Computed values

Calculations on ZnMg2BN3 in I4/mmm with PET-OMAD-S (machine-learned potential) yield an E_f of -0.65 eV per atom.
With DFT-r2SCAN, we obtain for GdOs2B2 (gadolinium osmium boride) in Fddd an E_f of -0.51 eV per atom.
Calculations on intermetallic W3Ru5 in P-6m2 with MS2 (remark: doubtful: it includes the strain energy of another functional's geometry) yield an E_f of 0.08 eV per atom.
With DFT-r2SCAN, we obtain for intermetallic Cu4ZnAl in C2/m (remark: doubtful: it relaxed to a cell whose proportions differ from the given one's by over 8%) an E_f of -0.15 eV per atom.
With DFT-r2SCAN, we obtain for Y3Ir2Si in Pnma an E_f of -0.90 eV per atom.
Calculations on Ag2CdSnSe3S in P1 with DFT-r2SCAN yield an E_f of -0.43 eV per atom.
With MACE-MPA-0 (machine-learned potential), we obtain for intermetallic CoIn2 in I4/mcm an E_f of -0.01 eV per atom.
Calculations on intermetallic Ba2AgAuIn in Pmmm (m/n superlattice, m = 1, n = 1) with MS-PBEl (remark: doubtful: it includes the strain energy of another functional's geometry) yield an E_f of -0.51 eV per atom.
With r²SCAN+U, we obtain for MgMnSnO4 (magnesium manganese tin oxide) in Imma an E_f of -2.25 eV per atom.
In the lab, ZrTiO4 (alloy, Pbcn) shows a formation enthalpy of -2024 kJ/mol (298 K, oxide-melt solution calorimetry). Calculations on zirconium titanate in P2/c with r²SCAN+U yield an E_f of -3.56 eV per atom.
With rVV10, we obtain for SnZrVTe6 in Cm an E_f of -0.37 eV per atom.
With DFT-HSE06, we obtain for Al2Ga2Sb3P7 in Imm2 an E_f of -0.06 eV per atom.
In experiments on UO3 (P21), the formation enthalpy is -1220 kJ/mol, or -3.161 eV/atom (β). With RPBE, we obtain for β-uranyl oxide in P21 (remark: it relaxed far from the starting structure) an E_f of -2.87 eV per atom.
With r²SCAN+rVV10, we obtain for Rb2KUTe4 in P2/m an E_f of -1.12 eV per atom.
Calculations on BaPd6Ga4 in P-6m2 with DFT-r2SCAN yield an E_f of -0.70 eV per atom.
Calculations on Ru2VGe in Fm-3m with optB86b-vdW yield an E_f of -0.34 eV per atom.
With MS2, we obtain for intermetallic Ta5Nb5Mn2 in Pmmm (m/n superlattice, m = 1, n = 1) (remark: doubtful: it includes the strain energy of another functional's geometry) an E_f of -0.02 eV per atom.
With r²SCAN+rVV10, we obtain for Tl2Mg3Br8 (thallium magnesium bromide) in C2/m an E_f of -1.44 eV per atom.
Calculations on intermetallic Co28Al in I-43m with DFT-r2SCAN yield an E_f of 0.01 eV per atom.
Experimentally, Pt3Al (P4/mbm) has a formation enthalpy of -280 kJ/mol (quoted from the de Boer 1988 and Pretorius 1991 compilations). Calculations on Pt3Al in Pm-3m with DFT-r2SCAN yield an E_f of -0.72 eV per atom.
Calculations on BaPrMn2O5 (barium praseodymium manganese oxide) in P4/mmm with r²SCAN+U yield an E_f of -2.78 eV per atom.
Calculations on NiGaF6 (nickel gallium fluoride) in R-3 with SCAN+rVV10 (remark: doubtful: it includes the strain energy of another functional's geometry) yield an E_f of -2.40 eV per atom.
With PET-OMAD-S (machine-learned potential), we obtain for Ti3C2Ge MAX phase an E_f of -0.95 eV per atom.
With DFT-HSE06, we obtain for intermetallic Pd4Au3Al in I4/mmm an E_f of -0.46 eV per atom.
Calculations on Hf4SbC2As in P-6m2 with DFT-PBEsol yield an E_f of -0.94 eV per atom.
Calculations on intermetallic SrLa2Au6 in P6/mmm with DFT-r2SCAN yield an E_f of -0.84 eV per atom.
Calculations on intermetallic Nb2Pd3Pt3 in Pmmm (m/n superlattice, m = 1, n = 1) with DFT-r2SCAN yield an E_f of -0.60 eV per atom.
Calculations on RbCuRu2O8 (rubidium copper ruthenium oxide) in R-3 with DFT-r2SCAN yield an E_f of -0.99 eV per atom.
Calculations on HfZrZnCuSn4 in Pmm2 with DFT-PBEsol yield an E_f of -0.33 eV per atom.
With DFT (LDA), we obtain for aluminum orthoniobate in P2/c (remark: doubtful: it includes the strain energy of another functional's geometry) an E_f of -3.26 eV per atom.
When ZrSiO4 (phase not stated) is measured, the formation enthalpy is -2034.7 kJ/mol (298 K). With mBEEF, we obtain for zirconium(IV) silicate in Pmn21 an E_f of -2.99 eV per atom.
With DFT-r2SCAN, we obtain for Y3RuSi3 (yttrium ruthenium silicide) in C2/m an E_f of -0.92 eV per atom.